First-principles data

Compound, Space group, System, Theory, Result, experiment
TiPtSi, No. 216, -, PBEsol, lowest zone-centre optic mode frequency (negative when imaginary) 258.2 cm^-1; mean coefficient of linear thermal expansion at T = 300 K 6.319 10⁻⁶/K; Grüneisen coefficient at a temperature of 300 K 1.543; heat capacity Cp at 300 K 67.14 J/(mol K); entropy at 298.15 K 78.30 J/(mol K), -
In3GaSb4, P-43m, -, PET-OMAD-S (machine-learned potential), lowest zone-centre optic mode frequency (negative when imaginary) 41.37 cm^-1; mean coefficient of linear thermal expansion at T = 300 K 6.699 10⁻⁶/K; Grüneisen coefficient at a temperature of 300 K 0.709; heat capacity Cp at 300 K 193.68 J/(mol K); entropy at 298.15 K 344.40 J/(mol K), -
half-Heusler TaRuSb, -, -, PET-OMAD-S (machine-learned potential), lowest zone-centre optic mode frequency (negative when imaginary) 155.6 cm^-1; mean coefficient of linear thermal expansion at T = 300 K 4.582 10⁻⁶/K; Grüneisen coefficient at a temperature of 300 K 1.227; heat capacity Cp at 300 K 71.31 J/(mol K); entropy at 298.15 K 102.57 J/(mol K), -
LiIrGa2, No. 225, -, PBEsol, lowest zone-centre optic mode frequency (negative when imaginary) 149.2 cm^-1; mean coefficient of linear thermal expansion at T = 300 K 12.80 10⁻⁶/K; Grüneisen coefficient at a temperature of 300 K 1.915; heat capacity Cp at 300 K 94.08 J/(mol K); entropy at 298.15 K 132.08 J/(mol K), -
antifluorite Na2Se, Fm-3m, -, PET-OMAD-S (machine-learned potential), lowest zone-centre optic mode frequency (negative when imaginary) 154.6 cm^-1; mean coefficient of linear thermal expansion at T = 300 K 31.50 10⁻⁶/K; Grüneisen coefficient at a temperature of 300 K 1.462; heat capacity Cp at 300 K 75.00 J/(mol K); entropy at 298.15 K 113.49 J/(mol K), -
AlB2-type YB2, No. 191, -, PBEsol, lowest zone-centre optic mode frequency (negative when imaginary) 355.9 cm^-1; mean coefficient of linear thermal expansion at T = 300 K 5.912 10⁻⁶/K; linear thermal expansion coefficient perpendicular to the c axis at 300 K 5.141 10⁻⁶/K; linear expansion coefficient α∥c at 300 K 7.455 10⁻⁶/K; Grüneisen coefficient at a temperature of 300 K 1.206; heat capacity Cp at 300 K 54.78 J/(mol K), "linear thermal expansion coefficient 8.5 10⁻⁶/K (along c, 300 to 900 K), linear thermal expansion coefficient 9.4 10⁻⁶/K (in the basal plane, 300 to 900 K)"
L12 ScAl3, Pm-3m, at 20 GPa, PBEsol, lowest zone-centre optic mode frequency (negative when imaginary) 307.7 cm^-1; mean coefficient of linear thermal expansion at T = 300 K 6.342 10⁻⁶/K; Grüneisen coefficient at a temperature of 300 K 1.307; heat capacity Cp at 300 K 84.36 J/(mol K); entropy at 298.15 K 73.96 J/(mol K), "ScAl3 (Pm-3m) at ambient pressure: linear thermal expansion coefficient 16 10⁻⁶/K (polycrystal, 298 to 1173 K, push-rod dilatometry)"
Hf2TiN3, No. 164, -, PBEsol, lowest zone-centre optic mode frequency (negative when imaginary) 113.9 cm^-1; mean coefficient of linear thermal expansion at T = 300 K 6.476 10⁻⁶/K; Grüneisen coefficient at a temperature of 300 K 1.827; heat capacity Cp at 300 K 118.38 J/(mol K); entropy at 298.15 K 119.16 J/(mol K), -
VCoSi, No. 216, -, PBEsol, lowest zone-centre optic mode frequency (negative when imaginary) 308.7 cm^-1; mean coefficient of linear thermal expansion at T = 300 K 6.172 10⁻⁶/K; Grüneisen coefficient at a temperature of 300 K 1.427; heat capacity Cp at 300 K 63.66 J/(mol K); entropy at 298.15 K 59.46 J/(mol K), -
RbYS2, No. 166, -, PET-OMAD-S (machine-learned potential), lowest zone-centre optic mode frequency (negative when imaginary) 75.60 cm^-1; mean coefficient of linear thermal expansion at T = 300 K 16.93 10⁻⁶/K; linear thermal expansion coefficient perpendicular to the c axis at 300 K 14.20 10⁻⁶/K; linear expansion coefficient α∥c at 300 K 22.40 10⁻⁶/K; Grüneisen coefficient at a temperature of 300 K 1.523; heat capacity Cp at 300 K 96.32 J/(mol K), -
antifluorite Na2O, -, -, PBEsol, lowest zone-centre optic mode frequency (negative when imaginary) 238.4 cm^-1; mean coefficient of linear thermal expansion at T = 300 K 27.01 10⁻⁶/K; Grüneisen coefficient at a temperature of 300 K 1.508; heat capacity Cp at 300 K 69.27 J/(mol K); entropy at 298.15 K 75.24 J/(mol K), "heat capacity 69.1 J/(mol K) (298 K), standard entropy 75.06 J/(mol K) (298.15 K)"
CuAu-I ordered InGaAs2, P-4m2, -, PET-OMAD-S (machine-learned potential), lowest zone-centre optic mode frequency (negative when imaginary) 53.43 cm^-1; mean coefficient of linear thermal expansion at T = 300 K 5.224 10⁻⁶/K; Grüneisen coefficient at a temperature of 300 K 0.586; heat capacity Cp at 300 K 94.76 J/(mol K); entropy at 298.15 K 148.60 J/(mol K), -
anhydrite (CaSO4), -, -, PBEsol, lowest zone-centre optic mode frequency (negative when imaginary) 57.61 cm^-1; mean coefficient of linear thermal expansion at T = 300 K 12.80 10⁻⁶/K; Grüneisen coefficient at a temperature of 300 K 1.152; heat capacity Cp at 300 K 101.70 J/(mol K); entropy at 298.15 K 109.14 J/(mol K), "linear thermal expansion coefficient 16 10⁻⁶/K (293 to 873 K), heat capacity 23.82 cal/(mol K) (anhydrite (insoluble), 298 K), standard entropy 106.5 J/(mol K) (anhydrite, 298 K)"
NiSe2, No. 205, -, PBEsol, lowest zone-centre optic mode frequency (negative when imaginary) 96.57 cm^-1; mean coefficient of linear thermal expansion at T = 300 K 12.22 10⁻⁶/K; Grüneisen coefficient at a temperature of 300 K 1.681; heat capacity Cp at 300 K 73.65 J/(mol K); entropy at 298.15 K 101.79 J/(mol K), "heat capacity 18.04 cal/(mol K) (298 K), standard entropy 24.74 cal/(mol K) (298 K)"
Be, P63/mmc, at 6 GPa, PBE, lowest zone-centre optic mode frequency (negative when imaginary) 482.3 cm^-1; mean coefficient of linear thermal expansion at T = 300 K 8.377 10⁻⁶/K; linear thermal expansion coefficient perpendicular to the c axis at 300 K 9.225 10⁻⁶/K; linear expansion coefficient α∥c at 300 K 6.680 10⁻⁶/K; Grüneisen coefficient at a temperature of 300 K 1.108; heat capacity Cp at 300 K 15.02 J/(mol K), "Be (P63/mmc) at ambient pressure: linear thermal expansion coefficient 11.3 10⁻⁶/K (polycrystal, 298 K, CRC Handbook value), Grüneisen parameter 1.2, heat capacity 16.44 J/(mol K) (298.15 K); Be (hcp, P63/mmc) at ambient pressure: linear thermal expansion coefficient 12.3 10⁻⁶/K (in the basal plane, 293 K), linear thermal expansion coefficient 11.1 10⁻⁶/K (along c, 323 K, X-ray diffraction)"
rutile GeO2, P42/mnm, at 4 GPa, PBEsol, lowest zone-centre optic mode frequency (negative when imaginary) 144.5 cm^-1; mean coefficient of linear thermal expansion at T = 300 K 4.668 10⁻⁶/K; linear thermal expansion coefficient perpendicular to the c axis at 300 K 5.600 10⁻⁶/K; linear expansion coefficient α∥c at 300 K 2.806 10⁻⁶/K; Grüneisen coefficient at a temperature of 300 K 1.123; heat capacity Cp at 300 K 51.57 J/(mol K), "GeO2 (crII, P42/mnm) at ambient pressure: heat capacity 50.166 J/(mol K) (298.15 K); GeO2 (rutile, P42/mnm) at ambient pressure: Grüneisen parameter 1.166 (293 K, thermal, from Hill average bulk modulus, ultrasonic pulse); GeO2 (tetragonal, P42/mnm) at ambient pressure: linear thermal expansion coefficient 4.51 10⁻⁶/K (300 K, directional average), linear thermal expansion coefficient 7.01 10⁻⁶/K (in the basal plane, 300 K), linear thermal expansion coefficient 1.61 10⁻⁶/K (along c, 300 K)"